Calculated properties

Ti6TaRu5 in Immm; DFT (r2SCAN); compression modulus 211 GPa
zinc-blende BeS in F-43m; DFT (r2SCAN); compression modulus 98 GPa [expt.: bulk modulus = 105 GPa]
ZrTaCr in Imma; DFT (r2SCAN); compression modulus 122 GPa
Ta-Ni compound Ta3Ni in Pm-3n; DFT (r2SCAN); compression modulus 214 GPa
Ti4SiC2S in P-6m2; DFT (r2SCAN); compression modulus 180 GPa
Pd-Pt-Cu compound Pd3Pt2Cu6 in R-3m; DFT (r2SCAN); compression modulus 189 GPa
NaHSe in P2_1/m; DFT (PBEsol); compression modulus 20 GPa
HfNb3CN3 in Amm2; SevenNet-l3i5 (machine-learned potential); compression modulus 282 GPa